{"formula": "LaCuSb2", "sg": "P4/nmm", "case": "using the LaAgSb2 cell parameters", "xc": "GGA-PBEsol", "average nearest-neighbor distance ⟨d_NN⟩ [Å]": 2.933, "mean bond length between the Cu site and its 8 nearest neighbours [Å]": 2.884}
{"formula": "rock-salt TiN", "sg": "Fm-3m", "xc": "GGA-PBEsol", "bulk resistivity at room temperature [uOhm cm]": 14, "experiment": "resistivity = 25 μΩ cm (bulk)"}
{"formula": "gamma-GaSe", "sg": "R3m", "case": "+2% biaxial strain in the (0001) plane, other dimensions held", "xc": "optB88-vdW", "calculated minimum direct band gap [eV]": 0.178, "experiment": "unstrained GaSe (R3m): band gap = 2.0 eV"}
{"formula": "ordered Cs0.5Rb1.5Se", "sg": "P-4m2", "xc": "HSE", "calculated direct band gap [eV]": 2.64}
{"formula": "Ni2O(CN2)", "sg": "P-6m2", "xc": "r²SCAN+rVV10", "total magnetic moment per atom [μB/atom]": 0.0}
{"formula": "ScMgIr2", "sg": "Fm-3m", "xc": "r²SCAN", "theoretical density [g/cm^3]": 12.03, "cohesion energy [eV/atom]": 5.76, "density of states at the Fermi energy [per eV per atom]": 0.40}
{"formula": "TaWTe4", "sg": "P-6m2", "xc": "rev-vdW-DF2", "ΔH_f [eV/atom]": -0.2}
{"formula": "cubic Cs2NaSbCl6", "xc": "HSE06+D3", "cell volume per atom [A^3/atom]": 30}